Calculated properties

CaInBr3 in Cmcm, holes; HSE06+SOC; maximum PF/τ at 300 K 5.0 ×10¹⁰ W/(m K² s); maximum PF/τ at 600 K 12 ×10¹⁰ W/(m K² s)
HfNb2V3N6 in P312; MACE-MPA-0 (machine-learned potential); formation energy per atom -0.98 eV/atom
CdCo₂F₆ in P3̄1m; r2SCAN+U; phonon contribution to the Helmholtz free energy (T = 50 K) 47 meV per atom; phonon contribution to the Helmholtz free energy (T = 100 K) 45 meV per atom; phonon contribution to the Helmholtz free energy (T = 200 K) 32 meV per atom; phonon contribution to the Helmholtz free energy (T = 298 K) 10 meV per atom; phonon contribution to the Helmholtz free energy (T = 600 K) -98 meV per atom; phonon contribution to the Helmholtz free energy (T = 1000 K) -298 meV per atom
beta-trisilicon tetranitride, Zn_Si, 1 in 12; PBEsol+SOC (remark: doubtful); total spin moment per cell 0.288 Bohr magnetons; maximum site-projected spin moment 0.105 Bohr magnetons; maximum absolute site-resolved orbital moment m_orb 0.001 Bohr magnetons
La₂Ir₄ZnP₃ in P4̄m2; r²SCAN; volume-normalized absorption cross section of a small nanosphere in water (400–700 nm) 12 μm²/μm³; volume-normalized absorption cross section of a small nanosphere in water (700–1350 nm) 5.1 μm²/μm³
Ac₂AlVO₆ in C2/m; HSE06; max. abs. magnetic moment per V atom (within atomic spheres) 1.50 Bohr magnetons
ScHf₃C₂O₂ in P3m1; PBEsol; formation energy per atom -1.87 eV/atom
CsAlGeO₄ in Pna2₁, neutral v_O; r²SCAN; change in total supercell magnetisation on introducing a vacancy 0.00 Bohr magnetons
Ba₂Sr₁₃ in P1̄; r²SCAN; volume 56.7 Å^3/atom
Ca₂BiO₄ in Fd3̄m; r²SCAN; absolute value of the spin moment μS at the O site (SOC included) 0.18 Bohr magnetons
In₂AlCrTe₆ in C2/c; r2SCAN+rVV10; energy above the hull (EAH) 83 meV per atom; E_coh per atom 3.16 eV/atom; density 5.83 g/cm3; spin-orbit-corrected formation energy per atom -0.370 eV/atom
Cu₅CoPd₃Pt in Pmm2; MACE-MPA-0 (machine-learned potential) (remark: without LO-TO splitting); highest optical phonon frequency at Γ 218 1/cm
amorphous Si69N16H15 at 2.211 g/cm³; r²SCAN (remark: a learned potential made the glass); dielectric constant κ (static) 13.609
Pt₂SnS₆ in C2/m; r2SCAN+rVV10; me* at 12° from [101] 0.62 mₑ; b-axis electron effective mass 0.63 mₑ; me* at 4° from [101̄] 1.3 mₑ
V₄CoRu₅ in P4/mmm; r²SCAN; stiffness matrix element C11 391 GPa; stiffness matrix element C12 187 GPa; stiffness matrix element C13 173 GPa; stiffness matrix element C33 370 GPa; stiffness matrix element C44 111 GPa; stiffness matrix element C66 123 GPa
TiMn2Ga in Fm-3m; MACE-MPA-0 (machine-learned potential) (remark: without LO-TO splitting); highest optical phonon frequency at Γ 246 1/cm
MgV₂O₂F₆ in P1; r2SCAN+U; hole mass mh at 9 degrees from [111̄] 28 mₑ
Hf₂VIn in P4/mmm; r²SCAN; a 3.388 Å; c lattice constant 6.839 Å; density 11.06 g/cm3; mean nearest-neighbor separation 2.891 Å
Sc₄In₂O₉ in P3̄c1; HSE06; BTE-calculated a-axis lattice thermal conductivity κL at T = 300 K at the HSE06 level 9.04 W/m·K; lattice contribution to the thermal conductivity along b at 300 K (Boltzmann transport, HSE06 hybrid functional) 9.04 W/m·K; c-axis lattice thermal conductivity at 300 K from the Boltzmann transport equation with HSE06 9.71 W/m·K; phonon mean free path at 50% cumulative lattice thermal conductivity at 300 K (BTE, HSE06) 99.0 nm; average isotopically pure lattice thermal conductivity at 300 K (BTE, HSE06) 9.32 W/m·K; relative contribution of four-phonon processes to the scattering of heat-carrying modes at 300 K, from the Boltzmann transport equation with HSE06 4.0 %
SrRhSn in P4/nmm; r²SCAN (remark: metallic, and in good metals electrons carry most of the heat); κe (Wiedemann–Franz, 300 K) 20 W/m·K; B/G 1.95; P-wave velocity VP 3.62 km/s; transverse elastic wave velocity vt 2.00 km/s; average sound velocity 2.23 km/s; Debye characteristic temperature 224 K; minimum phonon thermal conductivity 0.48 W/m·K
MgLuNi₂P₂ in P3̄m1; WC; calculated band gap 0.00 eV
Sr₄Zr₃O₁₀ in I4/mmm; r²SCAN; median energy of optical transitions 8.914 eV
Ag6(TeO6)(O2) in R-3, (11-23) surface; r²SCAN; E_surf 0.58 J/m2
CrP2O6 in C2/c; HSE06; max. abs. magnetic moment per Cr atom (within atomic spheres) 3.12 Bohr magnetons
GaSnO₂F in P4mm; r²SCAN; in-plane (ab) electron effective mass 0.38 mₑ; conduction-band effective mass along c 1.5 mₑ
C8H18Cu2I2N2 in P21/c; r2SCAN+rVV10; B/G 2.78; P-wave velocity VP 2.56 km/s; transverse elastic wave velocity vt 1.26 km/s; average sound velocity 1.42 km/s; Debye characteristic temperature 192 K; minimum phonon thermal conductivity 0.59 W/m·K
BaFe2(P2O7)F2 in Pmmn, (010) surface, ending in half a plane of Fe over O; r2SCAN+U; atom-projected moment m of the Fe atoms closest to the surface 3.33 Bohr magnetons
Ba2In2O5 in I-42m; r²SCAN; volume 17.4 Å^3/atom; vs measured: Ba2In2O5 (Ima2): volume = 16.97 Å³/atom (diffraction)
ZrNi₃/silicon(110) stack; r2SCAN with HSE06 band edges (remark: this method failed its lab check); n-type Schottky barrier height 0.53 eV; p-type Schottky barrier height 0.59 eV
Rb4AuCl3 in Cmmm; r2SCAN+SOC; valence-band spin splitting Δv 0.00 meV; valence-band linear Rashba/Dresselhaus spin-splitting coefficient 0.00 eV Å; conduction-band spin splitting 0.00 meV; SOC-induced spin-splitting parameter α (conduction band) 0.00 eV Å
MgAg₂GeS₄ in I4̄2m; HSE06; density 4.065 g/cm3; mean nearest-neighbor separation 2.341 Å; a 5.528 Å; c lattice constant 11.79 Å; mean distance between the sulfur site and the 4 closest atoms 2.454 Å
a-Nb₂O₅, holes trapped by the film itself, mean over sites; HSE06 (remark: this method failed its lab check; a learned potential made the glass); effective correlation energy U for charge state +1 -0.97 eV